Computed values

PtAg₄Sn (C2/m, #12) was studied in GAM, where its V/N equals 18.9 A^3/atom.
2H-tin disulfide (-0.8% isotropic strain within the (101̄0) plane) was studied in CHGNet 0.3.0+D3(BJ) (machine-learned potential), where its V/N equals 22.3 A^3/atom.
Within r²SCAN+rVV10, Cs2LiTlCl6 (Fm-3m) is found to have a V/N of 27.6 A^3/atom.
Within DFT (PBEsol), ordered Cs₀.₅Rb₀.₅Al₀.₅Ga₀.₅S₂ (C2, #5) is found to have a V/N of 29.1 A^3/atom.
Within r²SCAN+D4, Bi2GeS4 (R-3m) is found to have a V/N of 24.6 A^3/atom.
ordered Cs₀.₅K₀.₅LiS (P4mm, #99) was studied in r2SCAN meta-GGA, where its V/N equals 24.5 A^3/atom.
Ca₈Pt₂Cu (Cm, #8) was studied in r2SCAN meta-GGA, where its V/N equals 30.5 A^3/atom.
Gd₂Co₂Zn (Immm, #71) was studied in r2SCAN meta-GGA, where its V/N equals 18.8 A^3/atom.
ScCuMnGe2 (I-4m2) was studied in PET-OMat-S (machine-learned potential), where its V/N equals 16.2 A^3/atom.
Within PET-OMat-S (machine-learned potential), Al7PAs5Sb (R3m) is found to have a V/N of 24.0 A^3/atom.
NiCu₂ (P3̄m1, #164) (+0.75% [112̄0] uniaxial strain) was studied in OFR2, where its V/N equals 11.0 A^3/atom.
Within r²SCAN+rVV10, Rb₂TlCaBr₅ (P4/mmm, #123) is found to have a V/N of 39.5 A^3/atom.
ScZrZn₄ (Immm, #71) was studied in r2SCAN meta-GGA, where its V/N equals 17.1 A^3/atom.
Pu₃PO₃ (R3̄, #148) was studied in r2SCAN meta-GGA, where its V/N equals 19.1 A^3/atom.
Within r²SCAN+rVV10, Ag2MoO2F4 (C2/m) is found to have a V/N of 13.2 A^3/atom.
Li₂CaMnCl₈ (P1̄, #2) was studied in r²SCAN+U+rVV10, where its V/N equals 22.8 A^3/atom.
Within B3LYP, Cs₂La₂OSe₃ (P3m1, #156) is found to have a V/N of 33.1 A^3/atom.
Ba₅Rh₂O₉ (P321, #150) was studied in r2SCAN meta-GGA, where its V/N equals 16.4 A^3/atom.
MgSbS₂Br (C2/m, #12) was studied in DFT-LDA, where its V/N equals 22.3 A^3/atom.
Ba₁₂Sr₆Ca (R3̄, #148) was studied in r2SCAN meta-GGA, where its V/N equals 64.3 A^3/atom.
ZrWO₄ (C2/c, #15) was studied in r2SCAN meta-GGA, where its V/N equals 11.0 A^3/atom.
Mo₃S₂SeTe₃ (Cm, #8) was studied in r²SCAN+rVV10, where its V/N equals 22.3 A^3/atom.
Rh₂AuBi₂ (P4/mbm, #127) was studied in r2SCAN meta-GGA, where its V/N equals 19.8 A^3/atom.
As measured, LaRhAs (I41md) has a volume of 21.84 Å³/atom (diffraction). LaRhAs (I4₁md, #109) was studied in r2SCAN meta-GGA, where its V/N equals 22.0 A^3/atom.